Calculated properties

[PBEsol+DMFT] ZnNiIrSr (space group No. 160): calculated bandgap = 0.00 eV
[DFT-r2SCAN] InZn2Sr2 (space group No. 15): calculated bandgap = 0.00 eV
[r²SCAN+U] FeCaO2I (space group No. 12): calculated bandgap = 1.70 eV
[DFT-HSE06] Ni2Co3Ba (space group No. 191) (remark: doubtful: the cell isn't fully relaxed): calculated bandgap = 0.00 eV
[DFT-r2SCAN] GaCuNb6 (space group No. 200): calculated bandgap = 0.00 eV
[DFT-HSE06] NiCoTe2O6 (space group No. 5): calculated bandgap = 3.69 eV
[DFT-HSE06] CdBeSi2P4 (space group No. 82): calculated bandgap = 2.06 eV
[DFT (LDA)] TeSO6 (space group No. 148), lattice parameters set to TeSeO6 values: calculated bandgap = 0.97 eV
[DFT-HSE06] C3H7NNiO7 (space group No. 19): calculated bandgap = 5.84 eV
[DFT-r2SCAN] Pt2Sm5O12 (space group No. 12) (remark: 4f levels left out): calculated bandgap = 0.00 eV
[DFT-HSE06] C20H14CdO10 (space group No. 2): calculated bandgap = 3.53 eV
[DFT-HSE06] EuCrP2O8 (space group No. 15): calculated bandgap = 1.02 eV
[DFT-HSE06] C16H20MnN6O8 (space group No. 2): calculated bandgap = 2.81 eV
[DFT-HSE06] ordered In0.5Al0.5P (space group No. 156), external pressure of 2 GPa: calculated bandgap = 2.18 eV; vs experiment: In0.5Al0.5P (alloy, F-43m): smallest direct gap 2.69 eV (film, 5 K)
[DFT-HSE06] SnPbTe2 (space group No. 123) (remark: without spin-orbit coupling): calculated bandgap = 0.28 eV
[AM05] beta-molybdenum monoboride, uniaxially strained by +0.8% along [010]: calculated bandgap = 0.00 eV; vs experiment: unstrained MoB (β, Cmcm): band gap 0 eV (metallic, no gap)